DFT results

| formula | symmetry | case | theory | result | experimental value |
|---|---|---|---|---|---|
| AuAg2Sb | P-3m1 | - | PBE | density of states within about 0.2 eV of the Fermi level 0.320 states/eV per atom; mean Fermi velocity 10.13 10⁵ m/s; Drude plasma energy (mean over directions) 7.824 eV; Drude plasma energy (in the basal plane) 8.315 eV; Drude plasma energy (along c) 6.734 eV; resistivity times mean free path, ρλ (mean over directions) 10.31 10⁻¹⁶ Ω m² | - |
| SrPbTi2O6 | I4mm | - | r2SCAN | magnetic moment 0.00 μB/atom | - |
| Cs2Nb2O3N2 | C2/m | - | r2SCAN | formation energy -1.96 eV/atom | - |
| La2Ni2In | Cmmm | - | r2SCAN | formation energy -0.45 eV/atom | - |
| hcp Tl | - | 1 GPa | PBEsol | volume 27.8 Å³/atom | Tl (P63/mmc) at ambient pressure: volume 28.04 Å³/atom (5 K, diffraction) |
| ZrBrCl | Pnma | non-spin-polarized | r²SCAN+rVV10 | formation energy -1.73 eV/atom | - |
| Li3SbS4 | Pmn21 | - | r2SCAN | largest coupling of a longitudinal thickness vibration 2.0 %; largest longitudinal piezoelectric strain coefficient 7.3 pC/N; largest longitudinal piezoelectric stress coefficient 0.26 C/m²; largest transverse coefficient e31,f of a clamped film 0.24 C/m²; largest longitudinal piezoelectric voltage coefficient 117.3 mV m/N; largest harvesting figure e31,f²/ε 1.0 GPa | - |
| K4HgC16 | P-3m1 | - | PBEsol | formation energy -0.05 eV/atom | - |
| BaSbS3 | P21/c | - | r2SCAN | density 3.84 g/cm³; energy above competing phases 109 meV/atom; cohesive energy 3.80 eV/atom | - |
| LuSiI | P-3m1 | - | r²SCAN+rVV10, from the optical spectrum | plasma energy of the free electrons 4.08 eV | - |
| CP2O3NF3 | P1 | - | r²SCAN+D4 | density 2.10 g/cm³; energy above competing phases 206 meV/atom | - |
| Hg4Sn2S5Te | P3m1 | 0.5 GPa | PBE | volume 23.5 Å³/atom | - |
| Ge3Si | P-4m2 | under biaxial strain of +3% in the (001) plane | vdW-DF-cx | volume 23.4 Å³/atom | - |
| Rh2NiGe | Fm-3m | - | r2SCAN | magnetic moment 0.31 μB/atom | saturation moment per atom 0.1425 μB (4.2 K, magnetization) |
| ZrNbC | R3m | - | PBE | volume 15.5 Å³/atom | - |
| BaInGaH | P3m1 | - | r2SCAN | volume 23.7 Å³/atom | - |